According to PBE, the lanthanum silver antimonide LaAgSb2 (space group P4/nmm) has a volume of 26.9 Å³/atom.
At the HSE06 level, the bismuth gold sulfide BiAuS2 (space group Fd-3m) shows a calculated band gap of 0.31 eV.
According to PBEsol, the barium nitride Ba2N (space group R-3m) has a resistivity times mean free path, ρλ (in the basal plane) of 22.41 10⁻¹⁶ Ω m² and a resistivity times mean free path, ρλ (along c) of 85.31 10⁻¹⁶ Ω m².
According to r²SCAN+rVV10, the manganese gallium germanide MnGaGe (space group P4/nmm) has a calculated band gap of 0.00 eV.
According to PBE, the osmium sulfide OsS2 (space group Pnnm) has a shear modulus of 119.9 GPa and a Young's modulus of 290 GPa.
According to r2SCAN, D022 Al3V (remark: doubtful) has a density of states within about 0.2 eV of the Fermi level of 0.157 states/eV per atom.
According to r²SCAN+rVV10, Cs4HgI2Te2 (space group I4/mmm) has an energy of formation of -1.27 eV/atom.
At the r2SCAN level, intermetallic ScGa2 (space group P6/mmm) shows a volume of 17.5 Å³/atom. Experimentally, ScGa2 (Imma) has a volume of 18.06 Å³/atom (diffraction).
According to optB86b-vdW, Ca3InGeI5 (space group P3m1) has a density of 4.27 g/cm³.
According to PBEsol, intermetallic TaRuRhAl (space group P4mm) has a lowest optical phonon at the zone centre (negative if imaginary) of 127.9 cm⁻¹.
At the GLLB-SC level, the zinc oxide ZnO shows a calculated band gap of 2.33 eV. Experiment gives it a band gap of 3.3 eV (adamantine, 300 K).
At the HSE06 level, the lead zinc tungsten oxide Pb2ZnWO6 (space group R-3) shows a calculated band gap of 3.46 eV.
According to r2SCAN, an Al substitutional on Si (site 2 of 2) in ruthenium nickel silicide RuNiSi2 (space group Pmn21) (12.5% Al) has a calculated gap between filled and empty levels of 0.000 eV.
At the r2SCAN level, the barium lead tungsten oxide Ba2PbWO6 (space group C2/m) shows an energy of formation of -2.55 eV/atom.
At the r²SCAN+rVV10 level, intermetallic Mn2CuGa (space group F-43m) shows a largest atomic moment of 3.67 μB, a magnetisation of 0.06 T, a size of the spin polarisation at Fermi level of 18 % and a lead of parallel spins over the best other order of -222.8 meV per magnetic atom.
According to r²SCAN+D3(BJ), AsCNbTi (space group P4/mmm) has a density of states within about 0.2 eV of the Fermi level of 0.528 states/eV per atom, a mean Fermi velocity of 5.674 10⁵ m/s, a shear modulus (Hill average) of 114.6 GPa, a Young's modulus (Hill average) of 287.3 GPa, an elastic constant C11 of 359.5 GPa and an elastic constant C12 of 163.5 GPa.
According to r2SCAN, Ag2MgO4 (space group I41/a) has a density of 6.33 g/cm³ and a cohesive energy of 3.54 eV/atom.
At the r2SCAN level, δ-Pd2Al3 (space group P-3m1) shows a density of 6.14 g/cm³, an energy above competing phases of -43 meV/atom, a cohesive energy of 4.60 eV/atom and a states at Fermi level of 0.22 per eV per atom. As measured, it has a density of 6.132 g/cm³ (X-ray).
According to r²SCAN+rVV10, the cesium rubidium manganese chloride Cs2RbMnCl6 (space group C2/m) has a density of 3.29 g/cm³, an energy above competing phases of 24 meV/atom and a cohesive energy of 3.38 eV/atom.
According to r2SCAN, the lithium nickel iridium hydride Li2NiIrH6 (space group Fm-3m) has a volume of 7.4 Å³/atom.
At the r²SCAN+rVV10 level, K2SnBr6 (space group P21/c) shows an energy of formation of -1.36 eV/atom. In experiments on it, the formation enthalpy is -1.398 eV per atom (at 298 K, by solution calorimetry).
According to r²SCAN+rVV10, CsMo3S3 (space group P63/m) (wavelength: 633, thickness: 10) has a yellowness b* of -10, a chroma C* of 10, a share of sunlight that a flat surface absorbs of 66 %, a transmittance of daylight through a film 10 nm thick of 49 %, a width of the hyperbolic range of photon energy of 0.48 eV and a contrast of the reflectance between polarisations at 633 nm of 8 points.
According to r²SCAN+rVV10 fit to orders, mean field, the potassium thallium nickel chloride KTlNi2Cl6 (space group Fm-3m) (transition: Néel) has a mean-field Néel temperature by the fit to orders of 848 K.
According to HSE06 with spin-orbit coupling, BaHPPt (space group P213) has a spin splitting at the conduction edge in HSE06 of 31 meV, a band gap with spin-orbit coupling in HSE06 of 1.15 eV, a spin splitting at the valence edge in HSE06 of 62 meV, an excess of the least direct gap over the band gap with spin-orbit coupling in HSE06 of 0.15 eV and a valley splitting of the valence edge in HSE06 of 0.000 meV.
According to r2SCAN, the beryllium telluride BeTe (space group F-43m) has a volume of 22.6 Å³/atom.
At the r2SCAN level, Na3PaF8 (space group I4/mmm) shows a volume of 13.3 Å³/atom. In experiments on it, the volume is 13.38 Å³/atom (100 K, diffraction).
According to r²SCAN+rVV10, LiOH (space group P4mm) has a density of 1.64 g/cm³, an energy above competing phases of 134 meV/atom and a cohesive energy of 3.80 eV/atom. Experiment gives LiOH (P4/nmm) a density of 1.45 g/cm³ (298 K) and a cohesive energy of 3.8114 eV per atom (single crystal, 0 K).
According to HSE06, Ra2Ca(O2)3 (space group C2/c) has a calculated band gap of 3.90 eV.
According to r²SCAN+rVV10, the cobalt ruthenium zinc boride CoRuZnB2 (space group Amm2) has a density of 8.45 g/cm³, an energy above competing phases of 108 meV/atom, a cohesive energy of 5.37 eV/atom and a states at Fermi level of 0.35 per eV per atom.
At the r2SCAN level, the titanium carbide Ti3C2 (space group Immm) shows a net moment of 0.00 μB/atom.
At the DD-r²SCANH level, BeCO3 (space group P213) shows an excess of the least direct gap over the band gap by DD-r2SCANH of 0.05 eV.
At the LDA level, BeH2 (space group P42/mnm) shows a shear modulus (Hill average) of 70.87 GPa, a Young's modulus (Hill average) of 168.5 GPa, an elastic constant C11 of 138.6 GPa, an elastic constant C12 of 62.77 GPa and an elastic constant C13 of 40.44 GPa.